DFT results

We ran DFT (r2SCAN) on NbCu3 (P63/mmc) and found that its near-Fermi-level density of states (DOS, window half-width ≈ 0.2 eV) is 0.893 states/eV per atom.

When the (010) surface of CaPb2UO6 (P21/c) (ending in O over O, from the bulk band edges) is calculated with hybrid DFT (HSE06), the surface ionization potential (IP) is 6.38 eV.

When HfZrTa$_2$Si$_2$ (Fmm2, no. 42) is calculated with DFT (r2SCAN), the unit-cell parameter a is 5.155 angstrom, the b lattice parameter is 9.119 angstrom, the c-axis length is 8.795 angstrom, the density ρ is 11.05 g/cm³ and the mean nearest-neighbour distance is 2.664 angstrom.

When Am2(CN2)Cl2 (C2/m) is calculated with DFT (r2SCAN), the electron effective mass for density of states calculations is 0.91 m_0, the effective density of states in the conduction band at 300 K is 2.2e+19 cm⁻³, the separation between the lowest conduction band and the next one of the same spin is 0.27 eV, the energy separation to the opposite-spin conduction band minimum is 0.42 eV, the m$_h$ is 2.9 m_0 and the m*$_{DOS}$,h is 2.6 m_0.

When ScZr$_2$PdCu$_2$Al$_3$ (Amm2, no. 38) is calculated with r²SCAN+D3(BJ), the near-Fermi-level density of states (DOS, window half-width ≈ 0.2 eV) is 0.604 states/eV per atom.

When Mn$_2$GeCl$_6$ (C2/m, no. 12) is calculated with PBEsol+SOC, the net magnetization is 1.11 μB/atom.

We ran r²SCAN+D3(BJ)-ATM on MgY$_2$F$_8$ (C2/m, no. 12) (+3% uniaxial strain along [010]) and found that its minimum optical phonon frequency ω$_{min}$ at the Γ point (imaginary modes negative) is 116.4 cm-1, its mean high-frequency relative permittivity is 2.251 and its long-wavelength refractive index n$_∞$ averaged over polarisation directions is 1.500.

We ran DFT (r2SCAN) on Ti$_3$Ni$_2$Pd (P4/mmm, no. 123) and found that its interband contribution to ε$_2$ at 3 eV is 17 and its interband contribution to ε$_2$ at 5 eV is 11.

We ran r²SCAN shifted to the HSE06 gap + SOC on Li$_3$Tl$_2$Br$_5$ (C2/m, no. 12) and found that its refractive index (589 nm, 3° from c) is 2.06, its index of refraction along b at a wavelength of 589 nm is 2.07 and its n (λ = 589 nm, E nearly ⊥ bc) is 2.11.

When ScHfCoRu (F$\bar{4}$3m, no. 216) is calculated with DFT (r2SCAN), the number of 4d electrons per ruthenium atom in filled states is 7.5 and the occupied Ru 4d band center relative to the Fermi level is -2.44 eV.

We ran r²SCAN+rVV10 and r²SCAN on AgPSe$_2$ (P2$_1$2$_1$2$_1$, no. 19) and found that its elastic modulus c$_{11}$ is 17.0 GPa, its elastic modulus c$_{12}$ is 4.0 GPa, its elastic modulus c$_{13}$ is 1.3 GPa, its elastic modulus c$_{22}$ is 6.9 GPa, its elastic modulus c$_{23}$ is 8.0 GPa and its elastic modulus c$_{33}$ is 25.3 GPa.

We ran hybrid DFT (HSE06) on Hf$_2$FeNiBi$_2$ (I$\bar{4}$2d, no. 122) and found that its calculated band gap is 0.95 eV.

When RbThSe2F (P21/m) is calculated with r²SCAN+rVV10, the electron effective mass for density of states calculations is 2.7 m_0, the effective density of states in the conduction band at 300 K is 1.1e+20 cm⁻³, the energy offset of the second conduction band from the first is 0.24 eV, the m$_h$ is 4.6 m_0, the m*$_{DOS}$,h is 9.6 m_0 and the effective DOS N$_v$ (T = 300 K) is 7.5e+20 cm⁻³.

We ran HSE06 + SOC on positive charge carriers (holes) in iron trigallide (P4$_2$/mnm, no. 136) and found that its thermoelectric power at 900 K and a carrier density of 1e+18 cm⁻³ is 324 μV/K, its thermoelectric power at 900 K and a carrier density of 1e+19 cm⁻³ is 525 μV/K, its thermoelectric power at 900 K and a carrier density of 1e+20 cm⁻³ is 343 μV/K and its thermoelectric power at 900 K and a carrier density of 1e+21 cm⁻³ is 158 μV/K.

We ran r²SCAN+rVV10 on LaAcCuSe4 (P21/m) and found that its La 5d partial density of states at the Fermi level per eV per La atom is 0.013, its La 4f partial density of states at the Fermi level per eV per La atom is 0.015, its Cu 3d partial density of states at the Fermi level per eV per Cu atom is 0.069, its Ac 6d partial density of states at the Fermi level per eV per Ac atom is 0.012, its Ac 5f partial density of states at the Fermi level per eV per Ac atom is 0.011 and its Se 4p partial density of states at the Fermi level per eV per Se atom is 0.098.

When SrMn$_3$O$_4$ (P2/m, no. 10) is calculated with hybrid DFT (HSE06), the ΔH$_f$ is -2.00 eV/atom.

We ran r²SCAN+rVV10 on Cs$_3$SbS$_3$ (P2$_1$3, no. 198) and found that its elastic modulus c$_{11}$ is 23.9 GPa, its elastic modulus c$_{12}$ is 10.6 GPa and its elastic modulus c$_{44}$ is 6.0 GPa.

We ran DFT (r2SCAN) on the O 1s level in SrBi$_2$O$_6$ (P$\bar{3}$1m, no. 162) (reference: IrO2, in space group 136) and found that its binding energy below the valence band edge is 527.53 eV, its binding energy shift ΔE$_B$ is -2.47 eV, its initial-state shift is -3.50 eV and its screening contribution to the core-level shift is 1.03 eV.

We ran r²SCAN shifted to the HSE06 gap on Nd2Fe2O3Se2 (I4/mmm) and found that its long-wavelength index of refraction is 2.34, its high-frequency relative permittivity is 5.46, its RI at 589 nm is 2.43, its double refraction at long wavelengths is 0.159, its birefringence Δn at 589 nm is 0.204 and its Abbe number (ν$_d$) is 18.

We ran r²SCAN+U on Co$_6$O$_5$F$_7$ (P1, no. 1) and found that its elastic modulus c$_{44}$ is 56.6 GPa, its elastic modulus c$_{55}$ is 72.8 GPa, its elastic modulus c$_{66}$ is 83.4 GPa, its elastic modulus c$_{14}$ is 12.0 GPa, its elastic modulus c$_{15}$ is -15.5 GPa and its elastic modulus c$_{16}$ is 12.5 GPa.

We ran DFT (r2SCAN) on NaNpTaO$_6$ (P$\bar{3}$1c, no. 163) and found that its energy offset ΔE to the next same-spin valence band is 0.00 eV and its ΔE to VB top of opposite spin is 0.73 eV.

We ran DFT-PBEsol on PdPtNi2GeSi (P4mm) (-2.4% uniaxial strain along [110], other dimensions held) and found that its minimum optical phonon frequency ω$_{min}$ at the Γ point (imaginary modes negative) is 94.86 cm-1.

We ran hybrid DFT (HSE06) on antisite B on the N sublattice complexed with a C-on-N substitution in hexagonal boron nitride (remark: B_N–C_N(-3) may not be converged) and found that its E$_{bind}$ ((B$_{N}$-C$_{N}$)$^{-3}$ formed from B$_{N}^{-2}$ + C$_{N}^{-1}$, energy released on pairing) is -1.83 eV.

When Y3SnC (Pm-3m) is calculated with DFT (r2SCAN), the R at λ = 450 nm is 37 %, the R at λ = 550 nm is 44 %, the R at λ = 633 nm is 45 % and the R at λ = 650 nm is 45 %.

We ran HSE06 + SOC on conduction electrons in Bi$_4$Se$_3$S$_3$ (Pmc2$_1$, no. 26) and found that its thermoelectric power at 300 K and a carrier density of 1e+18 cm⁻³ is -497 μV/K, its thermoelectric power at 300 K and a carrier density of 1e+19 cm⁻³ is -301 μV/K, its thermoelectric power at 300 K and a carrier density of 1e+20 cm⁻³ is -119 μV/K and its thermoelectric power at 300 K and a carrier density of 1e+21 cm⁻³ is -19 μV/K.

When Ba$_2$RhCuGa$_6$ (R$\bar{3}$m, no. 166) is calculated with DFT (r2SCAN), the lightness in the CIE L*a*b* color space is 81, the a* is -2, the CIE 1976 b* coordinate is 3 and the C* is 3.

We ran r²SCAN+rVV10 on C$_{16}$H$_{12}$Br$_2$CuN$_4$ (P$\bar{1}$, no. 2) and found that its distance to the convex hull is 227 meV atom⁻¹, its cohesive energy (E$_{coh}$) is 5.11 eV/atom and its density ρ is 2.13 g/cm³.

We ran r²SCAN+rVV10 on C$_{12}$H$_4$I$_4$O$_2$S$_4$ (P$\bar{1}$, no. 2) (at 4 GPa) and found that its unit-cell parameter a is 6.524 angstrom, its b lattice parameter is 6.921 angstrom, its c-axis length is 9.376 angstrom, its density ρ is 3.671 g/cm³, its mean nearest-neighbour distance is 1.423 angstrom and its d$_{min}$(H–first shell) is 1.077 angstrom. Experimentally, C12H4I4O2S4 (P-1) has a = 7.1, b = 7.729, c = 9.751 Å (single crystal, 300 K, synchrotron single-crystal X-ray diffraction, on the paper's own axes).

When KSrVF$_6$ (P$\bar{3}$1c, no. 163) is calculated with r²SCAN + SOC, the vanadium orbital moment m$_{orb}$ for S ∥ c is -0.025 μ_B and the V orbital moment for magnetization along [1 $\bar{1}$ 0] is -0.040 μ_B.

We ran DFT (r2SCAN) on Au$_8$GaGe$_2$ (P2/m, no. 10) and found that its Re(ε) at 633 nm is -19 and its ε$_2$ at 633 nm is 17.

We ran r²SCAN with HSE06 band edges on Tb on Li's site in Li4WO5 (P-1) (site 2i at 0.07 0.19 0.7) (remark: further charges may be stable; 4f levels left out) and found that its ε(+2/+1) − E$_v$ is 3.53 eV and its E$_c$ − ε(+2/+1) is 1.53 eV.

When Y$_5$Si$_2$As$_2$ (Cmce, no. 64) is calculated with DFT (r2SCAN), the worst-axis ρ$_{0λ}$ is 41.8 ×10⁻¹⁶ Ω m².